Calculated properties

Crystal  Space group  Case  Method  Remark  Result  measured
Sr2FeNbO6  P21/c  -  HSE06  -  max abs(m) in Fe atomic spheres 4.06 μB  -
tetragonal NbW2Ir3  #123  -  r²SCAN  -  wavelength of the reflectance dip 410 nm; dip reflectance 56 %  -
rhombohedral Rb2KVI6  #148  -  HSE06  -  max abs(m) in V atomic spheres 1.98 μB  -
wurtzite BeSe  P63mc  -  r²SCAN  -  Vzz at the Be nucleus 0.009 ×10²¹ V/m²; electric field gradient asymmetry η at the beryllium nucleus 0.00; Be quadrupolar coupling constant CQ (absolute value) 0.012 MHz; highest nuclear quadrupole resonance frequency of beryllium 0.006 MHz; Vzz at the Se nucleus 0.99 ×10²¹ V/m²; electric field gradient asymmetry η at the selenium nucleus 0.00  -
rhombohedral Sr4AuBi2  #166  -  r²SCAN+rVV10  -  Vzz at the Bi nucleus 0.93 ×10²¹ V/m²; electric field gradient asymmetry η at the bismuth nucleus 0.00; Bi quadrupolar coupling constant CQ (absolute value) 9.52 MHz; highest nuclear quadrupole resonance frequency of bismuth 1.59 MHz  -
Ca3AlO  Pm-3m  (210) surface  r²SCAN  -  surface energy σ 0.93 J/m²  -
hexagonal BiTeCl (bismuth tellurium chloride)  #186  -  r²SCAN+rVV10  -  ∂Eg/∂p -90.2 meV/GPa; calculated dE_g/d ln V 1.96 eV; calculated dE_g^dir/d ln V 2.47 eV; incompressibility K 21.7 GPa  bulk modulus = 29 GPa (hexagonal layered low-pressure phase, high-pressure powder XRD)
LiY3MgAs4  R3m  temperature: 300  Boltzmann equation in PET-MAD, on a structure that the potential relaxed and DFT didn't  -  relative coherence contribution to the lattice thermal conductivity at room temperature (BTE, machine-learned potential) 1.52 %; 4-phonon scattering normalised by total scattering for heat-transporting modes at room temperature (phonon Boltzmann equation, MLFF) 9.7 %; phonon mean free path at 50% cumulative lattice thermal conductivity at room temperature (BTE, machine-learning potential) 35.6 nm; lattice contribution to the a-axis thermal conductivity at room temperature (MLFF + BTE) 9.18 W m⁻¹ K⁻¹; BTE-calculated LTC along the b axis at room temperature using a machine-learning force field (MLFF) 9.18 W m⁻¹ K⁻¹; c-axis κ_lat at room temperature from Boltzmann transport with a machine-learned force field 6.58 W m⁻¹ K⁻¹  -
Ca3Mg2Ag  P4/mmm  neutral Ca vacancy (13-fold site), 24-atom cell  optB88-vdW  -  density of states within about 0.4 eV of the Fermi energy 0.763 states/eV per atom  -
δ-strontium metasilicate  -  (0 1 1) surface plane, outermost layer O, subsurface Sr, from the bulk band edges  r²SCAN  -  surface ionization energy 6.48 eV  -
tetragonal NiSbO4  #109  -  r²SCAN+U  -  Pugh ratio (K/G) 2.07; vl 6.93 km s⁻¹; shear wave velocity 3.76 km s⁻¹; average sound speed v_avg 4.19 km s⁻¹; ΘD 568 K; κL,min 1.7 W m⁻¹ K⁻¹  -
trigonal NaMnCrCl6  #163  -  r²SCAN+U  -  local magnetic moment on Mn 4.50 μB; local magnetic moment on Cr 2.76 μB  -
CaLa2YRh  P4/mmm  -  r²SCAN  -  Vzz at the Ca nucleus -0.07 ×10²¹ V/m²; electric field gradient asymmetry η at the calcium nucleus 0.00; Ca quadrupolar coupling constant CQ (absolute value) 0.068 MHz; highest nuclear quadrupole resonance frequency of calcium 0.015 MHz; Vzz at the La nucleus 3.67 ×10²¹ V/m²; electric field gradient asymmetry η at the lanthanum nucleus 0.84  -
orthorhombic Ga3AlSb2As2  #38  -  GW (G₀W₀@HSE06)  -  calculated bandgap energy 0.99 eV  -
trigonal BaAlSiH  #156  -  r²SCAN shifted to the HSE06 gap  -  calculated offset of the absorption onset above the band gap 0.44 eV; direct-transition absorption onset at α = 10 × 10⁴ cm⁻¹ 1.74 eV; direct contribution to the absorption coefficient at 589 nm 17 per μm; ideal solar cell efficiency for a 0.5 μm thick absorber with direct absorption only 19.9 %  -
C2S2Cl4  P21/c  -  HSE06  -  calculated direct band gap 4.25 eV; calculated E_gap with SO coupling 4.25 eV  -
C11b HfPd2  -  -  r²SCAN  -  mean atomic volume 16.8 Å3/atom  -
monoclinic Y2SiO5 (yttrium oxyorthosilicate)  #14  V_O, site 4e at 0.29 0.07 0.34  r²SCAN with HSE06 band edges  -  transition level ε(+2/0) measured from the VBM 3.63 eV; transition level ε(+2/0) measured down from the CBM 2.89 eV; transition level ε(0/-1) measured from the VBM 5.86 eV; transition level ε(0/-1) measured down from the CBM 0.66 eV; transition level ε(-1/-2) measured from the VBM 6.12 eV; transition level ε(-1/-2) measured down from the CBM 0.40 eV  -
2H-niobium(IV) selenide  -  -  r²SCAN+rVV10  -  450 nm reflectance 41 %; 550 nm reflectance 35 %; 633 nm reflectance 32 %; 650 nm reflectance 32 %  -
La2PdGe  Amm2  -  r²SCAN  -  plasma frequency 1.80 eV; RMS Fermi velocity 3.22 ×10⁵ m/s; product of electrical resistivity ρ and carrier mean free path λ 54.0 ×10⁻¹⁶ Ω m²; minimum plasma frequency 1.00 eV; ωp,max 2.34 eV; resistivity–mean free path product along the best axis 35.1 ×10⁻¹⁶ Ω m²  -
monoclinic Cu2GaSeS2  #9  -  r²SCAN  -  mean energy of the filled selenium 4p states measured from the Fermi level -3.28 eV; per-atom electron population of the occupied S(3p) states 4.7; mean energy of the filled sulfur 3p states measured from the Fermi level -3.91 eV  -
Cd0.0625Mg0.9375Se0.75Te0.25/Hg0.3125Mg0.6875Se on Hg0.3125Mg0.6875Se(001)  -  -  HSE06 + spin-orbit coupling  -  conduction band offset of the second layer with respect to the first layer -0.950 eV; valence band offset of the first layer with respect to the second layer 0.084 eV; calculated energy gap of the first layer 2.786 eV; calculated energy gap of the second layer 1.920 eV  -
tetragonal BaSc2Sb2O  #123  -  r²SCAN+rVV10  -  interband ε2 at 0.5 eV 7.0; interband ε2 at 0.75 eV 8.8; interband ε2 at 1 eV 8.3; interband ε2 at 1.25 eV 8.4; interband ε2 at 1.5 eV 7.3; interband ε2 at 2 eV 7.0  -
AuSn2Se4  Cc  -  r²SCAN+rVV10  -  interband ε2 at 0.5 eV 7.9; interband ε2 at 0.75 eV 15; interband ε2 at 1 eV 10; interband ε2 at 1.25 eV 7.9; interband ε2 at 1.5 eV 8.0; interband ε2 at 2 eV 6.8  -
orthorhombic CuRhSnS4  #74  at 600 K  r²SCAN  -  κL,a 3.6 W m⁻¹ K⁻¹; κL,b 3.3 W m⁻¹ K⁻¹; lattice thermal conductivity κl in the c direction 3.4 W m⁻¹ K⁻¹  -
tetragonal Ca8P5Cl  #82  -  HSE06  -  calculated bandgap energy 2.38 eV  -
orthorhombic BaAg5Al7  #44  -  r²SCAN  -  formation energy from the elements -0.13 eV atom⁻¹  -
orthorhombic WPt  #51  -  r²SCAN  -  W 5d PDOS at EF (states/eV/W atom) 0.67; Pt 5d PDOS at EF (states/eV/Pt atom) 0.43  -
monoclinic C10H12N4O4  #4  -  r²SCAN+rVV10  -  DOS effective mass md* of the conduction band 10 m₀; effective DOS Nc (T = 300 K) 8.3e+20 per cm³; energy separation between the two lowest conduction bands 0.00 eV; hole effective mass 9.2 m₀; hole DOS effective mass 7.4 m₀; hole effective density of states (Nv) at room temperature 5e+20 per cm³  -
tetragonal ZnBe3Se4  #121  -  r²SCAN  -  bulk modulus 76 GPa  -
tetragonal Al2SbAs  #122  O_Sb, in the growth that favours it most  r²SCAN+rVV10 with HSE06 band edges  further charges may be stable  formation energy E_f of the defect with charge +1 for a Fermi level at the top of the valence band 2.52 eV; formation energy E_f of the defect with charge 0 for a Fermi level at the top of the valence band 3.46 eV; formation energy E_f of the defect with charge -1 for a Fermi level at the top of the valence band 4.36 eV; formation energy E_f of the defect with charge -2 for a Fermi level at the top of the valence band 6.39 eV; formation energy E_f of the defect with charge -3 for a Fermi level at the top of the valence band 8.41 eV  -
Ru2CoAl2  I4/mmm  -  optB86b-vdW  -  calculated bandgap energy 0.00 eV  -